{"compound": "Nowotny–Juza LiZnP", "method": "GGA-PBEsol", "cell volume per atom [Å³ per atom]": 15.2, "experiment": "volume = 16.08 Å³/atom (diffraction)"}
{"compound": "NaLiZnTe2", "space_group": "P3m1", "method": "r²SCAN+rVV10", "total magnetic moment per atom [Bohr magnetons per atom]": 0.00}
{"compound": "YNi2P2", "space_group": "P4/nmm", "method": "GGA-PBEsol", "ρ [g cm⁻³]": 6.42, "density of states at the Fermi level [per eV per atom]": 0.32}
{"compound": "CsCl-type LaHg", "method": "GGA-PBEsol", "second-order elastic constant C44 [GPa]": 28.02, "ν_VRH": 0.368, "polycrystalline longitudinal sound velocity [km s⁻¹]": 2.853, "speed of sound (shear waves, polycrystal) [km s⁻¹]": 1.302, "elastic-constant Debye temperature TD [K]": 143.4}
{"compound": "SnSiO4", "space_group": "I-4, #82", "system": "-3.6% uniaxial strain along [001], other dimensions held", "method": "GGA-PBEsol", "remark": "doubtful", "reciprocal of the direction-averaged inverse hole effective mass [mₑ]": 3.950}
{"compound": "MgZn2AlN3", "space_group": "P2/m", "method": "r2SCAN meta-GGA", "ρ [g cm⁻³]": 4.69, "cohesive energy [eV per atom]": 3.90}
{"compound": "Ac2NiTcO6", "space_group": "P2_1/c, #14", "method": "r²SCAN+U", "ρ [g cm⁻³]": 9.02}
{"compound": "CaAg2F8", "space_group": "I422, #97", "method": "HSE06 hybrid DFT", "computed band gap Eg [eV]": 3.41}
{"compound": "Sc2AlN3", "space_group": "Immm, #71", "method": "mBJ", "computed min. direct gap [eV]": 2.531}
{"compound": "K2TcBr6", "space_group": "Fm-3m", "method": "r2SCAN meta-GGA", "cell volume per atom [Å³ per atom]": 31.5}
{"compound": "Mn3(CO3)2Br2", "space_group": "P-3, #147", "method": "GGA-PBE", "total magnetic moment per atom [Bohr magnetons per atom]": 0.38}
{"compound": "CsHfIO6", "space_group": "Imma, #74", "method": "r²SCAN+rVV10", "remark": "without LO-TO splitting", "highest Γ-point phonon frequency [cm-1]": 866}